Simulation summary

When CuSc3Sn3 [C2/m] is calculated with r²SCAN, the bulk modulus is 80 GPa. We ran r²SCAN on GaNi4Ta [C2/m] and found that its bulk modulus is 214 GPa. When F6GaRbSn [P1] is calculated with r²SCAN (remark: doubtful), the bulk modulus is 22 GPa. We ran PET-MAD, Reuss's bound at 300 K, on a structure that the potential relaxed and DFT didn't on chalcopyrite CuGaS2 and found that its bulk modulus is 75 GPa. In experiments on it, the bulk modulus is 94 GPa (chalcopyrite). We ran r2SCAN+rVV10 on Sr2ScInTe5 [Cmc21] and found that its bulk modulus is 36 GPa. When LiPtSnY [F-43m] is calculated with r2SCAN+rVV10, the bulk modulus is 106 GPa. When LiO3RbZn2 [P42/mnm] is calculated with r²SCAN, the bulk modulus is 82 GPa. When Hf2O5Zn [Cmcm] is calculated with r²SCAN, the bulk modulus is 167 GPa. When Mg3N8NiTi4 [R-3m] is calculated with r²SCAN, the bulk modulus is 224 GPa. We ran HSE06 on GeO4Zr [I41/a] and found that its bulk modulus is 231 GPa. When it is measured, the bulk modulus is 238 GPa (high-pressure angle-dispersive powder X-ray diffraction). We ran r²SCAN on BeMoO3 [P21/c] and found that its bulk modulus is 250 GPa. We ran r²SCAN on O7Y2Zr2 [Ama2] and found that its bulk modulus is 164 GPa. When Ca3GeSe4 [Pmm2] is calculated with r2SCAN+rVV10, the bulk modulus is 52 GPa. We ran r²SCAN on Co2NbPt [P4/mmm] and found that its bulk modulus is 244 GPa. We ran r²SCAN on Nd4Mg7Ge6 [C2/m] and found that its bulk modulus is 64 GPa. When CuRbSe4Sm2 [Cmcm] is calculated with r2SCAN+rVV10, the bulk modulus is 50 GPa. We ran r2SCAN+rVV10 on Ba6OSSi2 [C2/m] and found that its bulk modulus is 32 GPa. When Sc4Sb2AsP [P2/m] is calculated with r²SCAN, the bulk modulus is 83 GPa. When Ta2NiSi2 [P4/mbm] is calculated with PET-OMat-S (machine-learned potential), the bulk modulus is 197 GPa. We ran r²SCAN on SSeZn2 [P3m1] and found that its bulk modulus is 71 GPa. We ran r²SCAN on Pd20Te7 [R-3] and found that its bulk modulus is 124 GPa. We ran r²SCAN on Cu5PdZn4 [C2/m] and found that its bulk modulus is 142 GPa. We ran r²SCAN on O6ScWY [P-31c] and found that its bulk modulus is 157 GPa. When Ca2CrO6Ta [P21/m] is calculated with r2SCAN+U, the bulk modulus is 181 GPa.